DFT results

Task: estimate the optB86b-vdW result for RbTbSe2 [R-3m].
Answer: a-axis length 4.208 Å and lattice constant c 23.715 Å
As measured, RbTbSe2 (R-3m) has a = 4.22, c = 23.631 Å (153 K, diffraction).

Task: estimate the r2SCAN meta-GGA result for YIrB4 [Pbam].
Answer: Y 4d orbital occupancy per atom 2.0, centre of gravity of the occupied Y 4d states with respect to the Fermi energy -4.73 eV, Ir 5d orbital occupancy per atom 7.6, centre of gravity of the occupied Ir 5d states with respect to the Fermi energy -4.36 eV, B 2p orbital occupancy per atom 2.5 and centre of gravity of the occupied B 2p states with respect to the Fermi energy -5.29 eV

Task: estimate the r2SCAN meta-GGA result for MgCd2Zn2O5 [I-4m2].
Answer: calculated min. direct gap 0.823 eV

Task: estimate the r2SCAN meta-GGA result for Na14LiBa14N6 [Fm-3m].
Answer: electronic density of states at the Fermi level N(EF) 0.53 per eV per atom

Task: estimate the r2SCAN with HSE06 band edges result for a Hg-on-Ag antisite in Ag2HgSiS4 [I-42m] (at the allowed chemical potentials that minimize its formation energy).
Answer: formation energy (charge +1, Fermi level at VBM) -0.62 eV, formation energy (charge 0, Fermi level at VBM) 0.89 eV and formation energy (charge -1, Fermi level at VBM) 2.57 eV

Task: estimate the HSEsol result for MgZn3S4 [P-43m].
Answer: magnetic moment 0.00 Bohr magnetons per atom

Task: estimate the r2SCAN+rVV10 result for the NaF(100)/BaZrO3(100) interface.
Answer: W_sep 0.729 J/m^2, shortest film–substrate distance 2.23 Å and dipole-induced potential shift at the interface -0.761 eV

Task: estimate the r2SCAN meta-GGA result for the MnCo (210) surface [Pm-3m].
Answer: E_vac − EF 4.04 eV

Task: estimate the r2SCAN meta-GGA result for ZrPd2Zn [Pmmn].
Answer: interband ε2 at 3 eV 15 and interband ε2 at 5 eV 12

Q: What does r2SCAN meta-GGA give for Al2CrS4 [Imma]?
A: The mean Bader atomic volume of aluminum is 5.2 Å³, the mean Bader atomic volume of chromium is 10.7 Å³ and the mean Bader atomic volume of sulfur is 26.6 Å³.

Task: estimate the r2SCAN meta-GGA result for BaRuZnH6 [P312].
Answer: minimum Ru–H interatomic distance 1.70 Å, minimum Zn–H interatomic distance 1.88 Å and minimum Ba–H interatomic distance 2.50 Å

Q: What does DFT (PBEsol) give for Nb2VMo [Fm-3m]?
A: The elastic stiffness constant C44 is 26.33 GPa, the νH is 0.406, the longitudinal wave speed cL in a polycrystal is 5.492 km/s, the polycrystalline shear wave velocity is 2.187 km/s and the Debye temperature (elastic) is 294.0 K.